With r2SCAN, we obtain for BaGeTeO6 (P312) an εs of 10. With r2SCAN, we obtain for amorphous Si53Al26Ca21 oxynitride with 33% N (remark: a learned potential made the glass) a low-frequency dielectric constant of 8.182. With r2SCAN, we obtain for ZnIr4Zr (#123) a K0 of 264 GPa. With r2SCAN, we obtain for InWRh2 (#123) a theoretical SOC-corrected band gap of 0.00 eV. With PBEsol, we obtain for Sr2CAs2ClBr (#8) a lowest zone-centre optic mode frequency (negative when imaginary) of 32.59 cm^-1. With r2SCAN with HSE06 band edges, we obtain for Vac_Si in CaGeSiO5 (#15) (remark: further charges may be stable) an ε(3-/4-) − Ev of 3.55 eV and an Ec − ε(3-/4-) of 2.18 eV. With the study of doping limits (r2SCAN+rVV10, against HSE06's band edges), we obtain for chalcopyrite zinc germanium arsenide a CBM energy minus n-type Fermi-level pinning energy of 0.13 eV and a p-type Fermi level limit above Ev of -0.42 eV. Calculations on Bi2Sr4S (#64) with r2SCAN+rVV10 yield a Bi-site Vzz of -18.0 ×10²¹ V/m², a η of the EFG at Bi of 0.54, an absolute value of eQV_zz/h at the bismuth nucleus of 183 MHz, a highest ν_NQR(Bi) of 29.8 MHz, a S-site Vzz of 3.64 ×10²¹ V/m² and a η of the EFG at S of 0.46. With r2SCAN, we obtain for crystalline CdMo on Al2O3 (remark: a learned potential made the glass) a vacuum work function of the separated metal slab of 3.887 eV and an ideal work of separation with unrelaxed surfaces of 1.354 J m⁻². Calculations on NpLuRa2O6 (#225) with r2SCAN yield a ΔEf of -3.4 eV/atom. With r2SCAN with HSE06 band edges, we obtain for Ca on La's site in hexagonal La2O3 (P-3m1) (in the growth that favours it most) (remark: further charges may be stable) a formation energy in the -1 charge state with the Fermi level at the valence band maximum of 2.51 eV. With r2SCAN + SOC, we obtain for LaAgCdAs2 (P3m1) a spin splitting of the valence band of 0.00 meV, a valence-band spin-splitting constant of 0.06 eV Å, a conduction band spin-splitting energy of 0.00 meV and a k-linear conduction-band spin-splitting coefficient of 0.23 eV Å. With r2SCAN, we obtain for Na substituting for Cu in 2H-YCuO2 (P63/mmc) (1 in 8) a ΔE_sub of -1.2 eV. With HSE06+D3(BJ), we obtain for Cl_S (site 2 of 3) in SnTaS3Se (#156) (1 out of 12) a ΔE_sub of 0.5 eV. With HSE06, we obtain for ZrVGe (I4/mmm) a theoretical energy band gap of 0.0 eV. With OFR2, we obtain for Rh2PdAl (I4/mmm) a DOS within ~0.2 eV of EF of 1.239 states/eV per atom and a Fermi-surface average of vF of 2.298 10⁵ m/s. With r2SCAN shifted to the HSE06 gap, we obtain for CuAgLiCl4 (#74) a refractive index n (λ → ∞) of 2.04, a high-frequency dielectric constant of 4.15, a refractive index at 589 nm of 2.49, a static electronic birefringence of 0.093, an optical birefringence at 589 nm of 0.346 and a photon energy at which the direct absorption coefficient reaches 1 μm⁻¹ of 2.09 eV. Calculations on Ru2GaV (#123) with LAK (remark: doubtful: it includes the strain energy of another functional's geometry) yield a ΔEf of -0.5 eV/atom. Calculations on Ta4CrTe4 (#55) with r2SCAN+rVV10 yield a n(Te 5p) per atom summed over filled states of 4.3 and a Te 5p-band center vs. EF (occupied states) of -3.26 eV. With r2SCAN+rVV10, we obtain for CdPtCl6 (P-31c) a theoretical lowest direct bandgap including spin-orbit interaction of 2.30 eV. With HSE06, we obtain for Ti_Hf in TiHf3O8 (#2) (Wyckoff position 2i (0.22, 0.79, 0.77)) an acceptor ionization energy (0/-) of 3.81 eV and an Ec − ε(0/-) of 0.85 eV. Calculations on BaCu2Si (R3m) with r2SCAN yield a NN Cu–Cu separation of 2.42 angstrom, a closest Cu–Si contact distance of 2.42 angstrom and a closest Ba–Cu contact distance of 3.17 angstrom. With r2SCAN, we obtain for GaIrTa (#187) a closest Ir–Ga contact distance of 2.49 angstrom and a NN Ta–Ta separation of 2.84 angstrom. Calculations on SnPdCa2O6 (#14) with r2SCAN yield a me* of 1.90 m0. Calculations on Nb3AgS6 (#193) with r2SCAN yield an elastic stiffness constant C11 of 179 GPa, an elastic stiffness constant C12 of 63.3 GPa, an elastic stiffness constant C13 of 25.1 GPa, an elastic stiffness constant C33 of 63.7 GPa and an elastic stiffness constant C44 of 10.3 GPa. When NbRh3 (Pm-3m) is measured, the volume is 14.43 Å³/atom (diffraction). Calculations on NbRh3 (Pm-3m) with PET-OMATPES (a learned potential that was trained on r2SCAN), at its own relaxed structure and not DFT's yield a cell volume per atom of 15 Å³/atom. With r2SCAN, we obtain for Re3Gd2Si5 (#128) a ΔEf of -0.6 eV/atom. With r2SCAN, we obtain for C14 Laves phase Re2Tb an absorptive part of the interband relative permittivity at 0.5 eV of 76, an absorptive part of the interband relative permittivity at 0.75 eV of 77, an absorptive part of the interband relative permittivity at 1 eV of 53, an absorptive part of the interband relative permittivity at 1.25 eV of 50, an absorptive part of the interband relative permittivity at 1.5 eV of 39 and an absorptive part of the interband relative permittivity at 2 eV of 27. Calculations on Er2CuS2O14Te2 (#2) with r2SCAN yield a ΔEf of -2.0 eV/atom. Calculations on p-type conduction in 1T-platinum diselenide with HSE06 + SOC yield a 900 K Seebeck coefficient when doped to 1e+18 carriers per cubic centimeter of -104 μV K⁻¹, a 900 K Seebeck coefficient when doped to 1e+19 carriers per cubic centimeter of -92 μV K⁻¹ and a 900 K Seebeck coefficient when doped to 1e+20 carriers per cubic centimeter of 30 μV K⁻¹. With r2SCAN, we obtain for Mo6NbTi (#38) a Drude plasma frequency of 6.57 eV, an rms Fermi velocity ⟨v_F²⟩^(1/2) of 7.04 ×10⁵ m/s, a bulk resistivity × electron mean free path of 8.58 ×10⁻¹⁶ Ω m², a lowest plasma frequency ωp of 6.18 eV, a largest intraband plasma frequency of 7.11 eV and a best-axis ρλ of 7.64 ×10⁻¹⁶ Ω m². With HSE06 + SOC, we obtain for electron carriers in ZnYF5 (#15) a 900 K Seebeck coefficient when doped to 1e+18 carriers per cubic centimeter of -565 μV K⁻¹, a 900 K Seebeck coefficient when doped to 1e+19 carriers per cubic centimeter of -368 μV K⁻¹ and a 900 K Seebeck coefficient when doped to 1e+20 carriers per cubic centimeter of -181 μV K⁻¹.